Computed values

- CaSr2F6 in #71: a hybrid's calculation of manganese's light (HSE06 ΔSCF on r2SCAN+U's structure, scaled to measurement) photon energy of Mn(II) emission 2.42 eV
- BiIn3Au4Sr2 in #115: DFT (r2SCAN) reflectivity at 450 nm 49 %, reflectivity at 550 nm 61 %, reflectivity at 633 nm 65 %, reflectivity at 650 nm 65 %
- PtBaSb2 in #10: r2SCAN+rVV10 elastic stiffness constant C46 -30.1 GPa
- Pd3Rh2Sc4 in #164: DFT (r2SCAN) real part of the dielectric function at 633 nm -2.3, imaginary part of the dielectric function at 633 nm 13